Calculated properties

vdW-DF-cx gives monoclinic CaMg3H4As4 in P2 (remark: without LO-TO splitting) a maximum zone-center phonon frequency (no LO-TO splitting) of 1932 1/cm.
PET-OMAD-S (machine-learned potential) gives orthorhombic ordered Hf0.5Zr0.5Pd in Pmmm (remark: doubtful; without LO-TO splitting) a maximum zone-center phonon frequency (no LO-TO splitting) of 169 1/cm.
r²SCAN+U predicts that triclinic FeVMoO7 in P-1 (remark: without LO-TO splitting) has a maximum zone-center phonon frequency (no LO-TO splitting) of 1003 1/cm. Experimentally, it has a highest zone-centre phonon of 979 cm⁻¹ (powder, FT-Raman spectroscopy).
DFT-r2SCAN predicts that MgPt3Ag2 in P-3m1 (remark: without LO-TO splitting) has a maximum zone-center phonon frequency (no LO-TO splitting) of 263 1/cm.
DFT-HSE06 predicts that cubic PdAl2 in Fm-3m (+3.6% equibiaxial strain in (001), other strain components zero) (remark: without LO-TO splitting) has a maximum zone-center phonon frequency (no LO-TO splitting) of 262 1/cm.
DFT-r2SCAN predicts that tetragonal Al2GeSe in I-42d (remark: without LO-TO splitting) has a maximum zone-center phonon frequency (no LO-TO splitting) of 395 1/cm.
DFT-r2SCAN predicts that triclinic Na2HgBr2I2 in P1 (cell parameters taken from Ag2HgBr2I2) (remark: without LO-TO splitting) has a maximum zone-center phonon frequency (no LO-TO splitting) of 194 1/cm.
DFT-PBEsol gives tetragonal Mg3BN3 in P4/mmm (+2% strain along [001], no Poisson relaxation) (remark: without LO-TO splitting) a maximum zone-center phonon frequency (no LO-TO splitting) of 1724 1/cm.
DFT-r2SCAN gives 3C-BaCrO3 (remark: not the ground state; without LO-TO splitting) a maximum zone-center phonon frequency (no LO-TO splitting) of 463 1/cm.
DFT-r2SCAN gives trigonal Nb4W5 in P-3m1 (remark: without LO-TO splitting) a maximum zone-center phonon frequency (no LO-TO splitting) of 245 1/cm.
DFT-r2SCAN predicts that CdCu2Zn2Se5 in R3m (remark: without LO-TO splitting) has a maximum zone-center phonon frequency (no LO-TO splitting) of 215 1/cm.
rigid-ion Morse (force field) predicts that monoclinic BaZrTi2O7 in C2 (remark: without LO-TO splitting) has a maximum zone-center phonon frequency (no LO-TO splitting) of 883 1/cm.
DFT-PBEsol predicts that Nb3Ru5Ni4 in Pmmm (remark: without LO-TO splitting) has a maximum zone-center phonon frequency (no LO-TO splitting) of 248 1/cm.
DFT-r2SCAN predicts that orthorhombic ordered In0.25Ga0.75Sb0.25As0.75 in Amm2 (remark: without LO-TO splitting) has a maximum zone-center phonon frequency (no LO-TO splitting) of 251 1/cm.
DFT-PBEsol gives tetragonal Ti2VAu in P4/mmm (remark: without LO-TO splitting) a maximum zone-center phonon frequency (no LO-TO splitting) of 284 1/cm.
r²SCAN+U gives Ba3Mn2NbO9 in C2/m (remark: has imaginary modes; without LO-TO splitting) a maximum zone-center phonon frequency (no LO-TO splitting) of 761 1/cm.
rVV10 gives triclinic C6F8O4 in P-1 (at 6 GPa) (remark: without LO-TO splitting) a maximum zone-center phonon frequency (no LO-TO splitting) of 1760 1/cm.
r²SCAN+U+rVV10 gives orthorhombic Mn3Sb2O4I4 in Cmce (remark: without LO-TO splitting) a maximum zone-center phonon frequency (no LO-TO splitting) of 700 1/cm.
DFT-HSE06 gives monoclinic Pd4AuSn in C2/m (-1.5% [001] uniaxial strain) (remark: without LO-TO splitting) a maximum zone-center phonon frequency (no LO-TO splitting) of 199 1/cm.
PET-MAD-S 1.6 (machine-learned potential) predicts that orthorhombic GeCPb6 in Cmm2 (remark: without LO-TO splitting) has a maximum zone-center phonon frequency (no LO-TO splitting) of 685 1/cm.
DFT-r2SCAN gives tetragonal CsIn3 in I-4m2 (remark: without LO-TO splitting) a maximum zone-center phonon frequency (no LO-TO splitting) of 192 1/cm.
DFT-HSE06 predicts that cubic TaIrCo4 in F-43m (remark: doubtful: the run may have ended in a false, metastable or unconverged electronic or spin state; without LO-TO splitting) has a maximum zone-center phonon frequency (no LO-TO splitting) of 325 1/cm.
PET-OMAD-S (machine-learned potential) gives Ta2GaSi in R3m (remark: doubtful: it relaxed to a cell whose proportions differ from the given one's by over 8%; without LO-TO splitting) a maximum zone-center phonon frequency (no LO-TO splitting) of 458 1/cm.
DFT-PBEsol gives stishovite (SiO2) (-1% [100] uniaxial strain) (remark: without LO-TO splitting) a maximum zone-center phonon frequency (no LO-TO splitting) of 932 1/cm. Measurements on unstrained SiO2 (rutile (stishovite), P42/mnm) find a highest zone-centre phonon of 967 cm⁻¹ (Raman scattering).